DFT results

Na2CO3 [C2/m] was studied in r2SCAN meta-GGA, where its formation energy equals -1.9 eV/atom. In the lab, it shows a formation enthalpy of -1130.7 kJ/mol (298.15 K).
Within r2SCAN+rVV10, NaOH·4H2O [Pm] is found to have a volume of 8 Å³/atom.
Within DFT (PBEsol), ordered Cd0.5Zn0.5Se [P-4m2] is found to have a lattice constant a of 4.124 Å, a lattice constant c of 5.916 Å, a density of 5.541 g/cm³, a mean distance to the nearest neighbour of 2.500 Å, a shortest distance from Zn to its first shell of neighbours of 2.459 Å and a longest distance from Zn to its first shell of neighbours of 2.459 Å.
MgCrO4 [Cmcm] was studied in r2SCAN meta-GGA, where its Fröhlich coupling α of the electrons equals 3.90, its binding of the electrons' large polaron equals 284.3 meV, its Fröhlich coupling α of the holes equals 3.38, its binding of the holes' large polaron equals 241.8 meV, its mean energy of the longitudinal polar phonons equals 69 meV and its electronic permittivity behind the polarons equals 3.49.
Ba2BeSi3 [P-6m2] was studied in r2SCAN meta-GGA, where its net magnetic moment equals 0.0 μB/atom.
CrV2O7 [C2] was studied in r2SCAN+U, where its magnetisation equals 0.18 T and its lead of parallel spins over the best other order equals 6 meV per magnetic atom.
Within HSE06 hybrid DFT, a neutral Sn vacancy in MgSnN2 [R3m] (64-atom cell) is found to have a calculated widest gap near the Fermi level of 0.357 eV, a calculated gap between filled and empty levels of 0.347 eV, a net spin moment of the cell of 2 μB and a largest spin moment on one atom of 1.059 μB. In the lab, undoped MgSnN2 (alloy, Fm-3m) shows a band gap of 2.3 eV.
Within r2SCAN+rVV10, ordered Cs0.5Rb0.25K0.25I [Pmm2] is found to have a density of 4.29 g/cm³, an energy above competing phases of 19 meV/atom and a cohesive energy of 2.87 eV/atom.
Within r2SCAN+rVV10, W2Ag(001) [Fmmm] (6.9 Å thin film) is found to have a surface energy of 4.4 J/m2.
RbNa2Be3Sb3 [P-62m] was studied in HSEsol, where its net magnetic moment equals 0.0 μB/atom.
Pd3Pb2Se2 [R-3m] was studied in phonons alone in PBEsol, at 300 K, where its mean free path of electrons at 300 K equals 5.3 nm.
fluorite-type AuIn2 was studied in PET-OMAD-S (machine-learned potential), where its bulk modulus equals 68 GPa.
AlScGaN3(110) [I4mm] (8.6 Å thin film) was studied in vdW-DF (remark: doubtful: it includes the strain energy of another functional's geometry), where its surface energy equals 0.9 J/m2.
KFeAs2 [P21/m] was studied in r2SCAN meta-GGA, where its formation energy equals -0.4 eV/atom.
4H-SiC, doped with 10^18.4 cm⁻³ Al, grown at 2150 °C with anion share 1 was studied in our DFT code (r2SCAN) (remark: in holes, at the solubility limit), where its log10 of the doping limit per cm³ equals 20.61.
Within MACE-MPA-0 (machine-learned potential), ordered NiGe0.5Si0.5 [Pmm2] (remark: doubtful) is found to have an elastic constant C44 of 74.99 GPa, a Poisson's ratio (Hill average) of 0.344, a longitudinal speed of sound in a polycrystal of 5.603 km/s, a transverse speed of sound in a polycrystal of 2.734 km/s and an elastic Debye temperature of 395.4 K.
Within r2SCAN meta-GGA, PrNi4Sn2 [I4/mcm] is found to have a volume of 17 Å³/atom.
Within DFT (PBE), BaMg2As2 [I4/mmm] is found to have a net magnetic moment of 0.0 μB/atom.
Within r2SCAN meta-GGA, Mg2VPt3 [P4/mmm] is found to have a largest atomic moment of 1.68 μB, a magnetisation of 0.00 T, a size of the spin polarisation at Fermi level of 0.0 % and a lead of parallel spins over the best other order of -69.9 meV per magnetic atom.
Within DFT (PBEsol), PaNi [Cmcm] is found to have a density of 13.57 g/cm³ and a states at Fermi level of 1.06 per eV per atom.
ordered RbZnAs0.5P0.5 [P-6m2] was studied in r2SCAN+rVV10, where its energy above competing phases equals 9 meV/atom.
Within r2SCAN+rVV10, Ra5SrO(O2)5 [P4/mmm] is found to have a density of 7.64 g/cm³, an energy above competing phases of 34 meV/atom and a cohesive energy of 4.58 eV/atom.
NbS2Br2 [C2/m] was studied in derived from perturbation theory for the dielectric response (r2SCAN), where its birefringence within the layers equals 0.131.
Within DFT (PBEsol), a Sn atom occupying an As lattice site (Sn_As) in anti-Ruddlesden–Popper Ca4As2O [I4/mmm] (25% Sn-doped) is found to have a calculated widest gap near the Fermi level of 0.756 eV and a calculated gap between filled and empty levels of 0.000 eV.
BN [F-43m] (biaxially strained by -0.5% in the (111) plane) was studied in r2SCAN meta-GGA, where its volume equals 6 Å³/atom. Experiment gives unstrained BN (F-43m) a volume of 5.91 Å³/atom (diffraction).
Within VASP (PBE+U), 10-nm-thick Ga18In18N36 containing Ba–O pairs is found to have a level above the valence edge of 0.6068 eV and a barrier to electron capture of 0.234 eV.
GaAsO4 [C2221] was studied in r2SCAN meta-GGA, where its calculated band gap equals 4.1 eV.
Within r2SCAN meta-GGA, Li3CaMg2N3 [P63/mmc] is found to have a formation energy of -0.7 eV/atom.
MnFeF6 [P21/c] was studied in r2SCAN+U, where its spin polarisation of a current along its best direction equals 0.0 %, its largest altermagnetic splitting equals 0.00 eV, its mean altermagnetic splitting equals 0.000 eV and its lead of the best altermagnetic order over the best other equals -13.9 meV per magnetic atom.
Within PBE+D4, NaCuCl2 [Amm2] is found to have a mean electron effective mass of 0.29 m_e.
CaRh2P2 [I4/mmm] was studied in DFT (PBEsol), where its density equals 6.690 g/cm³, its mean distance to the nearest neighbour equals 2.449 Å, its lattice constant a equals 3.979 Å, its lattice constant c equals 9.650 Å and its mean distance from the Rh site to its 4 nearest neighbours equals 2.374 Å. Measurements on CaRh2P2 (I4/mmm) find a = 4.018, c = 9.655 Å (ThCr2Si2-type collapsed tetragonal, single crystal, X-ray diffraction).
Within r2SCAN meta-GGA, NaMo3Te3 [P63/m] is found to have a density of 6.55 g/cm³, an energy above competing phases of -59 meV/atom and a cohesive energy of 4.04 eV/atom.